{"formula": "K2SiSe3", "sg": "C2/m", "xc": "HSE06 hybrid DFT", "calculated band gap E_g [eV]": 2.80}
{"formula": "V2CSi", "sg": "R-3m", "case": "(11-20) surface, 5.7 Å film", "xc": "DFT (PBEsol)", "calculated band gap E_g [eV]": 0.00}
{"formula": "triclinic Tl4Cs2SbF9", "sg": "P1, triclinic", "xc": "HSE06 hybrid DFT", "calculated band gap E_g [eV]": 3.94}
{"formula": "rhombohedral rubidium sodium lutetium selenide (RbNaLu2Se4)", "sg": "R-3m, rhombohedral", "xc": "HSE06 hybrid DFT", "calculated band gap E_g [eV]": 2.73}
{"formula": "monoclinic sodium bismuth vanadium oxide (NaBi2VO6)", "sg": "P21, monoclinic", "xc": "r2SCAN meta-GGA", "calculated band gap E_g [eV]": 3.00}
{"formula": "PtSe2", "case": "sheet, two layers, turned 180°, Se over a deeper Se", "xc": "DFT-LDA", "calculated band gap E_g [eV]": 0.40}
{"formula": "orthorhombic thallium protactinium sulfide (TlPaS3)", "sg": "Pnma, orthorhombic", "xc": "HSE06 hybrid DFT", "calculated band gap E_g [eV]": 2.12}
{"formula": "rhombohedral lithium strontium phosphide (Li4SrP2)", "sg": "R-3m, rhombohedral", "xc": "HSE06 hybrid DFT", "calculated band gap E_g [eV]": 1.65}
{"formula": "Ti5SnN6", "sg": "C2/m", "case": "+4.5% biaxial strain in the (001) plane", "xc": "DFT (PBE)", "calculated band gap E_g [eV]": 0.00}
{"formula": "zinc blende BP", "sg": "F-43m, cubic", "case": "under uniaxial strain of -2.4% in the [111] direction", "xc": "GFN1-xTB (tight binding)", "calculated band gap E_g [eV]": 1.91, "experiment": "unstrained BP (zinc blende, F-43m): band gap 2.02 eV (single crystal, 298 K, indirect, photo-emf at Au contact)"}
{"formula": "tetragonal cesium silver bismuth chloride (Cs2AgBiCl6)", "sg": "P4/mmm, tetragonal", "xc": "HSEsol", "calculated band gap E_g [eV]": 0.38, "experiment": "Cs2AgBiCl6 (elpasolite (double perovskite), Fm-3m): band gap 2.77 eV (powder, indirect)"}
{"formula": "trigonal titanium molybdenum selenide (TiMoSe4)", "sg": "P-3m1, trigonal", "xc": "optB86b-vdW", "calculated band gap E_g [eV]": 0.00}
{"formula": "B2 ZrRu", "sg": "Pm-3m", "xc": "DFT (PBE)", "calculated band gap E_g [eV]": 0.00}
{"formula": "monoclinic strontium mercury oxide (SrHg2O2)", "sg": "C2/m, monoclinic", "xc": "DD-RSH-CAM with spin-orbit coupling", "calculated band gap E_g [eV]": 3.13}
{"formula": "zinc blende BeS", "case": "9 GPa", "xc": "GW (G0W0 from PBE)", "calculated band gap E_g [eV]": 4.21, "experiment": "BeS (F-43m) at ambient pressure: band gap 5.5 eV"}
{"formula": "BaPdTe2", "sg": "Cmcm", "xc": "HSE06 hybrid DFT", "calculated band gap E_g [eV]": 0.17}
{"formula": "trigonal In3Sb2As", "sg": "P3m1, trigonal", "xc": "DFT (PBEsol)", "calculated band gap E_g [eV]": 0.00}
{"formula": "CaZrF6", "sg": "P42/m", "xc": "DFT (PBEsol)", "calculated band gap E_g [eV]": 6.57}
{"formula": "α-Sn", "sg": "Fd-3m", "xc": "LDA+SOC", "calculated band gap E_g [eV]": 0.00, "experiment": "band gap 0.0 eV (α, 300 K)"}
{"formula": "zinc-blende CdTe", "sg": "F-43m", "xc": "DFT (PBE)", "calculated band gap E_g [eV]": 0.61, "experiment": "band gap 1.4 eV (zincblende)"}
{"formula": "tetragonal sodium indium aluminum telluride (NaInAl2Te4)", "sg": "I422, tetragonal", "xc": "r2SCAN+rVV10", "calculated band gap E_g [eV]": 2.05}
{"formula": "rutile TiO2", "sg": "P42/mnm", "case": "-3% biaxial strain in the (001) plane, other dimensions held", "xc": "GW (G0W0 from PBE)", "calculated band gap E_g [eV]": 3.30, "experiment": "unstrained TiO2 (rutile, P42/mnm): band gap 3.03 eV (bulk)"}
{"formula": "LiB3", "sg": "I-4m2", "xc": "r2SCAN meta-GGA", "calculated band gap E_g [eV]": 0.84}
{"formula": "RuSi4P4", "sg": "P21", "xc": "HSE06 hybrid DFT", "calculated band gap E_g [eV]": 1.80, "experiment": "RuSi4P4 (P1): optical gap 1.9 eV (at an unstated temperature, by diffuse reflectance)"}
{"formula": "orthorhombic intermetallic ZrTcGa", "sg": "Imma, orthorhombic", "xc": "r2SCAN meta-GGA", "calculated band gap E_g [eV]": 0.00}
{"formula": "cubic ordered Cs0.75Na0.25F", "sg": "Pm-3m, cubic", "xc": "PBE0@PBE", "calculated band gap E_g [eV]": 7.15}
{"formula": "hexagonal lanthanum iodide (LaI3)", "sg": "P63/m, hexagonal", "xc": "r2SCAN+rVV10", "calculated band gap E_g [eV]": 2.63, "experiment": "LaI3 (Cmcm): band gap 3.3 eV"}
{"formula": "cassiterite (SnO2)", "case": "(001)-plane biaxial strain: +4.5%, cell clamped out of plane", "xc": "DFT (PBEsol)", "calculated band gap E_g [eV]": 0.23, "experiment": "unstrained SnO2 (P42/mnm): band gap 3.54 eV"}
{"formula": "tetragonal sodium gallium chloride (NaGaCl4)", "sg": "I-4, tetragonal", "xc": "r2SCAN+rVV10", "calculated band gap E_g [eV]": 5.04}
{"formula": "Tl3TaSe4", "sg": "I-43m", "case": "on the lattice of Tl3TaS4", "xc": "DFT-LDA", "calculated band gap E_g [eV]": 1.87}
{"formula": "zinc-blende InP", "sg": "F-43m", "case": "+2% biaxial strain in the (110) plane", "xc": "vdW-DF-cx", "calculated band gap E_g [eV]": 0.24, "experiment": "unstrained InP (F-43m): band gap 1.42 eV (Varshni fit to 0 K)"}
{"formula": "rhombohedral scandium vanadium nitride (ScVN2)", "sg": "R-3m, rhombohedral", "xc": "HSE06 hybrid DFT", "calculated band gap E_g [eV]": 1.09}